First-principles data

Experiment gives K2NiF4 (I4/mmm) a refractive index of 1.432 (powder, at 589 nm, grain immersion in white light). According to r2SCAN+U and HSE06, potassium tetrafluoronickelate (K2NiF4) (I4/mmm, tetragonal) has an ion-clamped dielectric constant of 2.10, a phonon contribution to the static permittivity of 3.86, a refr. index of 1.45, an optical birefringence of 0.013, a reflectivity below the band gap of 0.034 and an electronic polarisability of 6.71 Å³ per formula unit. At the r2SCAN+rVV10 level, melt-quenched amorphous TaTiPbOx (Ta:Ti:Pb = 50:30:20) (remark: a learned potential made the glass) shows a mean Born charge of O of -2.60 e, a mean Born charge of Pb of 3.36 e, a mean Born charge of Ta of 6.24 e and a mean Born charge of Ti of 5.13 e. According to r2SCAN+rVV10, I-42d MgGeP2(001) on Fm-3m CrN(100) has a shortest interatomic distance across the interface of 1.78 angstrom. According to r2SCAN+rVV10, CsGaS2-mC16 has a bulk modulus B of 19 GPa. According to r2SCAN+U, CrTa2O5N (Cmmm, orthorhombic) has a nearest-neighbour Ta–N distance of 1.94 angstrom, a nearest-neighbour Ta–O distance of 1.96 angstrom, a nearest-neighbour Cr–O distance of 1.99 angstrom and a nearest-neighbour Cr–N distance of 2.00 angstrom. At the hybrid DFT (HSE06) level, anti-CdI2-type dititanium monoxide (ε_[1-100] = -2%, uniaxial) (remark: without LO-TO splitting) shows an ω_max(Γ) of 512 1/cm. At the DFT (r2SCAN) level, K7Au3O2 (I4/mmm, tetragonal) shows an E above hull of 20 meV atom⁻¹, a cohesive energy per atom of 2.56 eV/atom, a density ρ of 4.08 g/cc and a formation energy with SOC of -0.698 eV/atom. According to DFT (r2SCAN), Hf3NiBe2Al3 (P-62m, hexagonal) has an unscreened Drude plasma energy of 3.15 eV, a lowest unscreened intraband plasma energy over electric-field directions of 3.06 eV, a lowest-energy plasmon of 16.81 eV, a solar absorptivity of the opaque material of 45 %, a fraction of daylight transmitted by a 10-nm-thick film of 18 % and a hyperbolic spectral bandwidth Δ(ħω) of 0.00 eV. At the r2SCAN+U+rVV10 level, FeAuBrCl3 (P1, triclinic) shows a separation of the two highest valence bands in the VBM spin channel of 0.14 eV. According to DFT (r2SCAN), Rb2Gd4Cu4S9 (C2/m, monoclinic) has an rms displacement of Cu along the a axis at 298 K of 0.126 angstrom, a root-mean-square displacement of copper atoms along b at 298 K of 0.112 angstrom, an rms displacement of Cu along c at 298 K of 0.139 angstrom, an rms displacement of S along the a axis at 298 K of 0.091 angstrom, a root-mean-square displacement of sulfur atoms along b at 298 K of 0.086 angstrom and an rms displacement of S along c at 298 K of 0.097 angstrom. At the r2SCAN+rVV10 with HSE06 band edges level, a LaSb5O12(10-14) [R-3m]/BaSnF6(01-12) [R-3] stack shows a VBO (LaSb5O12 − BaSnF6) of 3.75 eV and a CBO (LaSb5O12 − BaSnF6) of 0.700 eV. According to DFT (r2SCAN), K2Cu3US5 (Cmcm) (remark: without LO-TO splitting) has an ω_max(Γ) of 297 1/cm. At the r2SCAN+rVV10 level, Mg2ZnTe3 (Cc, monoclinic) shows a density ρ of 4.35 g/cc, a signed distance to the hull of all other phases (positive above) of 14 meV atom⁻¹ and a cohesive energy per atom of 2.99 eV/atom. At the hybrid DFT (HSE06) level, MgMn3STe3 (Amm2, orthorhombic) (remark: not the ground state) shows a calculated VBM–CBM gap of 1.67 eV. At the hybrid DFT (HSE06) level, NaYbSiO4 (Pnma, orthorhombic) shows a calculated direct band gap of 4.88 eV. At the r2SCAN+U level, MgAl2VO6 (P1, triclinic) (T = 300 K) shows a lattice contribution to the thermal conductivity parallel to a of 14 W/mK, a lattice thermal conductivity along the b axis of 12 W/mK and a lattice part of the thermal conductivity along c of 13 W/mK. According to r2SCAN+rVV10, C10H22Cl4N2Pt (P21/c) has a me* along c of 2.2 m_e and an electron mass parallel to the b-axis of 3.1 m_e. At the DFT (r2SCAN) level, the (10-10) surface of Zr6N (P-31m) (ending in 2 Zr over Zr2N) shows a work function Φ of 3.09 eV. At the HSE06 + SOC level, electrons in CaZn2P2 (P-3m1) shows a (S²σ/τ)_max at T = 300 K of 17 ×10¹⁰ W/(m K² s), a (S²σ/τ)_max at T = 600 K of 48 ×10¹⁰ W/(m K² s) and a (S²σ/τ)_max at T = 900 K of 85 ×10¹⁰ W/(m K² s). According to DFT (r2SCAN), TaRhPdPt (I-4m2, tetragonal) has a mean Ta Bader volume of 12.3 Å3, a mean Rh Bader volume of 15.4 Å3, a mean Pd Bader volume of 14.9 Å3 and a mean Pt Bader volume of 17.8 Å3. According to MS-B86bl, Zr2TiSe3H3I3 (Cm, monoclinic) has a calculated VBM–CBM gap of 1.31 eV. According to DFT (r2SCAN), KRaBP2O8 (Cc, monoclinic) has a mean K Bader volume of 20.5 Å3, a mean Ra Bader volume of 29.2 Å3, a mean B Bader volume of 1.1 Å3, a mean P Bader volume of 2.9 Å3 and a mean O Bader volume of 16.6 Å3. At the r2SCAN+DMFT at 600 K with a fixed double counting level, LiCo6Ge6 (P6/mmm) shows a relative change in resistivity for a tenfold reduction in the assumed scattering rate of 82 %. At the DFT (r2SCAN) level, Ba(NH3)(BH4)2 (Pnma, orthorhombic) shows an E above hull of 0.0 meV atom⁻¹, a cohesive energy per atom of 3.44 eV/atom and a density ρ of 2.09 g/cc. At the PET-OMat-S (machine-learned potential) level, TiCoAuGa (I-4m2, tetragonal) (pressurized to 4 GPa) (remark: doubtful: it relaxed to a cell whose proportions differ from the given one's by over 8%) shows a frequency of the lowest Γ-point optical mode (negative values denote imaginary frequencies) of 95.37 1/cm. At the DFT (r2SCAN) level, SrCa3IrO6 (C2, monoclinic) shows a mean-field critical temperature of 45 K, a Weiss temperature θW of -23 K, a spin-wave bandwidth of 32 meV, a highest magnon speed of 15 km s⁻¹ and a spin-wave velocity along the slowest direction of 1.1 km s⁻¹. At the r2SCAN+rVV10 level, C8H9F8N4NiP (C2/c, monoclinic) shows an electron mass parallel to the b-axis of 4.0 m_e and an electron effective mass at 6° from [101] of 26 m_e. At the mTASK level, a neutral Cr-on-Mg antisite in MgScCrS4 (Imma) (28-atom cell) shows a net spin magnetization integrated over the cell of 16 Bohr magnetons and a largest local magnetic moment (spin contribution) of 3.814 Bohr magnetons. According to DFT (r2SCAN), CaPd5Au2 (I4/mmm) has an E_f of -0.37 eV/atom. At the DFT (r2SCAN) level, LaCu2AlSi (P4/nmm, tetragonal) (remark: metallic, and in good metals electrons carry most of the heat) shows a ratio of bulk to shear moduli (K/G) of 1.61, a longitudinal wave speed cL of 5.59 km s⁻¹, a transverse sound velocity of 3.26 km s⁻¹, an average sound velocity of 3.61 km s⁻¹, a Debye temperature of 412 K and a minimum lattice contribution to the thermal conductivity of 0.99 W/mK. According to r2SCAN+rVV10, melt-quenched amorphous AlTaZrOx (Al:Ta:Zr = 44:40:16) (remark: a learned potential made the glass) has a density ρ of 5.784 g/cc, an E-modulus of 104.077 GPa, a cation coordination number (mean) of 5.275, an avg. bond length of 1.936 angstrom and a formation energy relative to the pure elements of -3.179 eV/atom. At the r2SCAN+rVV10 with HSE06 band edges level, vanadium substituting for Hf in 1T-hafnium disulphide (P-3m1, trigonal) (growth conditions giving the lowest defect formation energy) shows a formation energy at the VBM for charge state +1 of 0.59 eV, a formation energy at the VBM for charge state 0 of 0.83 eV, a formation energy at the VBM for charge state -1 of 1.58 eV and a formation energy at the VBM for charge state -2 of 3.20 eV.